* potassium tantalum oxide (KTaO3) in Pm-3m, cubic, 10 GPa: DFT-PBEsol (remark: without LO-TO splitting) maximum zone-center phonon frequency (no LO-TO splitting) 599 cm^-1; vs lab value: KTaO3 (Pm-3m) at ambient pressure: highest zone-centre phonon = 543 cm⁻¹ (powder, 300 K, infrared reflectivity)
* AlB2-type HfB2 in P6/mmm, hexagonal: PET-MAD-S 1.6 (machine-learned potential) (remark: without LO-TO splitting) maximum zone-center phonon frequency (no LO-TO splitting) 753 cm^-1
* rock-salt PbTe in Fm-3m, cubic: DFT-PBEsol (remark: without LO-TO splitting) maximum zone-center phonon frequency (no LO-TO splitting) 44 cm^-1; vs lab value: highest zone-centre phonon = 25.81 cm⁻¹ (rocksalt, single crystal, 100 K, inelastic neutron scattering)
* B2 PdCu in Pm-3m, +2% uniaxial strain along [110]: DFT-PBEsol (remark: without LO-TO splitting) maximum zone-center phonon frequency (no LO-TO splitting) 229 cm^-1
* rhombohedral NaNbO3 in R3c, rhombohedral: DFT-r2SCAN (remark: without LO-TO splitting) maximum zone-center phonon frequency (no LO-TO splitting) 916 cm^-1
* As1 Ga3 Sb2 in I-4m2, tetragonal: PET-OMAD-S (machine-learned potential) (remark: without LO-TO splitting) maximum zone-center phonon frequency (no LO-TO splitting) 235 cm^-1
* rock-salt ScAs, 5 GPa: DFT-PBEsol (remark: without LO-TO splitting) maximum zone-center phonon frequency (no LO-TO splitting) 273 cm^-1
* hexagonal close-packed Lu, +3% biaxial strain in (0001), no Poisson relaxation: DFT-PBE (remark: without LO-TO splitting) maximum zone-center phonon frequency (no LO-TO splitting) 114 cm^-1
* orthorhombic FeSe2, uniaxially strained by -2% along [001]: DFT-PBEsol (remark: without LO-TO splitting) maximum zone-center phonon frequency (no LO-TO splitting) 338 cm^-1
* intermetallic PtRh in P-3m1, trigonal: PET-MAD-S 1.6 (machine-learned potential) (remark: without LO-TO splitting) maximum zone-center phonon frequency (no LO-TO splitting) 230 cm^-1
* barium silver selenide (BaAg2Se2) in P-3m1, trigonal: r²SCAN+rVV10 (remark: without LO-TO splitting) maximum zone-center phonon frequency (no LO-TO splitting) 165 cm^-1
* cubic HgF2: DFT (LDA) (remark: without LO-TO splitting) maximum zone-center phonon frequency (no LO-TO splitting) 244 cm^-1